[DFT (LDA)] Zn2SiO4 (No. 148): ΔE_f = -2.33 eV per atom [measured: formation enthalpy -2.434 eV/atom (willemite, 298 K)]
[DFT (r2SCAN)] La2In (21-30) surface (No. 187): surface energy per unit area = 0.84 J/m2
[PBE0] HfZrO4 (Pc), Al on Hf's site next to W on Hf's site, an ordered alloy (remark: some electrons of Al_Hf–W_Hf(-4) may be the host's own; Al_Hf–W_Hf(-4) may not be converged): (2-/4-) defect level above the top of the valence band = 5.55 eV
[r2SCAN with HSE06's shift] a-Sb-Se-Sn (35 at.% Se and 6 at.% Sn, balance Sb) (remark: a learned potential made the glass; this method failed a lab check: Tauc gap, between like materials): calculated Tauc gap = 0.341 eV
[DFT (r2SCAN)] orthorhombic Li4SnS4: effective mass of holes in the c direction = 0.61 mₑ, b-axis hole effective mass = 2.1 mₑ, effective mass of holes in the a direction = 2.9 mₑ
[DFT (r2SCAN)] Sc5CS4 (I4/mmm): scandium 3d density of states at the Fermi energy per eV per scandium atom = 0.63, carbon 2p density of states at the Fermi energy per eV per carbon atom = 0.071, sulfur 3p density of states at the Fermi energy per eV per sulfur atom = 0.055
[DFT (r2SCAN)] Li3Mn2USe6 (No. 12): absolute local spin moment on Mn including SOC = 4.40 μB, absolute local spin moment on U including SOC = 1.43 μB, net spin magnetisation including spin-orbit coupling = 10.94 μB per formula unit
[DFT (r2SCAN)] ilmenite CdSnO3 (R-3), (0001) surface: valence band maximum below the vacuum level = 6.43 eV
[DFT (r2SCAN)] Mg8PdIn2 (No. 139): unscreened Drude ħω_p = 5.36 eV, minimum unscreened ħω_p over polarizations = 4.43 eV, energy of the lowest-lying plasmon = 11.27 eV, plasmonic FOM (−Re ε/Im ε) at 633 nm = 0.93, solar absorptance of an opaque sample = 23 %, fraction of daylight transmitted by a 10-nm-thick film = 15 %
[PET-OMat-S (machine-learned potential)] Th3P4-type Ti3N4 (I-43d): Hill shear modulus = 83.08 GPa, Young's modulus (Voigt–Reuss–Hill average) = 209.7 GPa, C11 = 242.5 GPa, C12 = 99.23 GPa, C44 = 91.74 GPa, Poisson's ratio (Hill) = 0.262
[DFT (LDA)] MnCoGe (No. 194): electronic DOS in a window of about ±0.4 eV centered on the Fermi energy = 0.830 states/eV per atom, spin polarization near the Fermi level = -14.78 %, largest local magnetic moment (spin contribution) = 2.206 μB, MAE per atom (> 0 for easy axis) = -0.014 meV/atom, uniaxial magnetocrystalline anisotropy constant K_u (positive for easy axis) = -0.192 MJ/m³, orbital magnetic moment of the most magnetic element = 0.017 μB [measured: ordered moment 2.4 μB (hexagonal Ni2In-type, for Mn, NMR)]
[r2SCAN+rVV10] Bi2S2ICl (No. 25): effective electron mass in the b direction = 0.097 mₑ, m_e* along a = 0.96 mₑ, conduction-band effective mass along c = 1.8 mₑ